{"formula": "LiAlS₂", "sg": "I4̄2d", "xc": "B3LYP", "atomic volume [A^3/atom]": 20}
{"formula": "Ca₂MgAu₉Zn₂", "sg": "C222", "xc": "r2SCAN", "atomic volume [A^3/atom]": 19}
{"formula": "Sr₃Al₈", "sg": "Immm", "xc": "r2SCAN", "atomic volume [A^3/atom]": 25}
{"formula": "NdCuO₃", "sg": "Pnma", "xc": "r2SCAN+U", "atomic volume [A^3/atom]": 12}
{"formula": "B₂S₃", "sg": "Cmc2₁", "case": "-0.5% axial strain in the [100] direction", "xc": "r2SCAN", "atomic volume [A^3/atom]": 14, "experiment": "unstrained B2S3 (P21/c): volume = 20.04 Å³/atom (diffraction)"}
{"formula": "NiCoRuO₄", "sg": "Imma", "xc": "r2SCAN+U", "atomic volume [A^3/atom]": 11}
{"formula": "NbFe₄Co", "sg": "F4̄3m", "xc": "r2SCAN", "remark": "doubtful", "atomic volume [A^3/atom]": 13}
{"formula": "RbTlCdO₂", "sg": "C2/m", "xc": "r2SCAN+rVV10", "atomic volume [A^3/atom]": 22}
{"formula": "AgZnPO4", "sg": "I-4", "xc": "PBEsol", "atomic volume [A^3/atom]": 13, "experiment": "AgZnPO4 (P21/c): volume = 14.08 Å³/atom (296 K, diffraction)"}
{"formula": "Na4Ti5O12", "sg": "C2/m", "xc": "r2SCAN", "atomic volume [A^3/atom]": 12, "experiment": "Na4Ti5O12 (P3): volume = 11.15 Å³/atom (295 K, diffraction)"}
{"formula": "Sn₂Te₅", "sg": "C2/m", "xc": "r2SCAN+rVV10", "atomic volume [A^3/atom]": 35}
{"formula": "TiSn", "sg": "Pnma", "xc": "r2SCAN", "atomic volume [A^3/atom]": 20}
{"formula": "NaLi₂SbCl₆", "sg": "R3", "xc": "r2SCAN", "atomic volume [A^3/atom]": 23}
{"formula": "Zr₅Ge₄", "sg": "P2₁/c", "case": "ISPIN = 1", "xc": "r2SCAN", "atomic volume [A^3/atom]": 19}
{"formula": "GaAlB₃N₅", "sg": "R3m", "case": "+0.75% isotropic strain within the (0001) plane", "xc": "r2SCAN", "atomic volume [A^3/atom]": 8}
{"formula": "C15 ScAl2", "sg": "Fd-3m", "xc": "r2SCAN", "atomic volume [A^3/atom]": 18}